With r2SCAN, we obtain for Ti3TaMo in C2/m, no. 12 a mean atomic volume of 16.9 Å³ per atom.
Calculations on GeSi5 in P3m1 (+1.2% uniaxial strain along [11-20]) with LDA yield a mean atomic volume of 20.3 Å³ per atom.
With r2SCAN, we obtain for Ca4Ag2In in P6_3/mmc, no. 194 a mean atomic volume of 28.4 Å³ per atom.
Calculations on MgSb2O6 in C2/m with optB88-vdW yield a mean atomic volume of 12.6 Å³ per atom. As measured, MgSb2O6 (P42/mnm) has a volume of 10.97 Å³/atom (diffraction).